| Crystal | Symmetry | Case | experiment | Theory | Remark | Result |
|---|---|---|---|---|---|---|
| LaVB2 | Pnma | - | - | DFT (PBE) | - | largest spin moment on one atom 0.000 μB |
| K3NaCrCl6 | R-3m, no. 166 | at 4 GPa | - | hybrid DFT (HSE06) | - | largest spin moment on one atom 3.742 μB |
| MnMoO4 | P2/c | (001) surface, 9.5 Å film | - | DFT-LDA | not the ground state | largest spin moment on one atom 2.796 μB |
| Nd2O3 | P-3m1 | +1.5% biaxial strain in the (0001) plane | unstrained Nd2O3 (trigonal A-type, P-3m1): ordered moment = 1.87 μB (ceramic, for Nd, 0.28 K, neutron powder diffraction) | DFT (PBEsol) | - | largest spin moment on one atom 2.831 μB; energy relative to the unstrained cell 5.201 meV/atom; mean in-plane stress, positive in tension 4.446 GPa |
| W3Mo3Co7 | R3m, no. 160 | - | - | DFT-LDA | doubtful | largest spin moment on one atom 0.469 μB |
| SbFeO2F2 | C2/c, no. 15 | -1% (100) biaxial strain | - | DFT (r2SCAN) | - | largest spin moment on one atom 4.160 μB; energy relative to the unstrained cell 1.603 meV/atom; mean in-plane stress, positive in tension -1.508 GPa |
| Co5O8 | F-43m, no. 216 | - | - | DFT-LDA | - | largest spin moment on one atom 2.463 μB |
| Sr3BiCoO6 | R-3c, no. 167 | - | - | PBE+U | - | largest spin moment on one atom 0.000 μB |
| Cd2Mn3O8 | P63mc | - | - | WC | - | largest spin moment on one atom 2.736 μB |
| MnS2 (manganese disulfide) | - | two-dimensional crystal | - | DFT (r2SCAN) | not the ground state | largest spin moment on one atom 2.928 μB |
| BiMnNi2O6 | R3, no. 146 | - | - | PBE+U | - | largest spin moment on one atom 3.130 μB |
| Fe2SbSe | P-6m2, no. 187 | - | - | hybrid DFT (HSE06) | - | largest spin moment on one atom 2.569 μB |
| Cs2TlFeF6 | Fm-3m, no. 225 | shear strain of +3.38% between the [110] and [001] directions | - | DFT (PBE) | - | largest spin moment on one atom 4.297 μB |
| TaV2MoO6 | R3, no. 146 | - | - | DFT-LDA | - | largest spin moment on one atom 1.509 μB |
| rhombohedral BFO | R3c, no. 161 | +3% (0001) biaxial strain | BiFeO3 (R3c): ordered moment = 3.9 μB (for Fe, give or take 0.2, including the spin that spreads onto neighbouring oxygen, at 5 K, by inelastic neutron scattering, on a single crystal) | PBE+U | - | largest spin moment on one atom 4.062 μB |
| VS2 (vanadium disulfide) | I-42d, no. 122 | - | - | DFT-LDA | - | largest spin moment on one atom 0.911 μB |
| VAlO3 | R3c | spins alternating (10-10) planes | - | HSEsol | - | largest spin moment on one atom 1.520 μB |
| CoCO3 | R-3c | - | - | DFT (PBE) | not the ground state | largest spin moment on one atom 2.533 μB |
| LaYV2O6 | P4/mmm, no. 123 | - | - | DFT (PBE) | not the ground state; doubtful | largest spin moment on one atom 0.859 μB |
| MnNiCr2O6 | R3, no. 146 | - | - | PBE+U | - | largest spin moment on one atom 3.450 μB |
| LaMn2NbO6 | Pc, no. 7 | - | - | PBE+U | - | largest spin moment on one atom 4.630 μB |
| RuFeCl6 | R3, no. 146 | - | - | DFT-LDA | - | largest spin moment on one atom 3.657 μB |
| In2Mn2N3Cl3 | P-6m2 | - | - | hybrid DFT (HSE06) | - | largest spin moment on one atom 3.941 μB |
| KNaNiF4 | I4mm | - | - | PBE+U | - | largest spin moment on one atom 1.883 μB |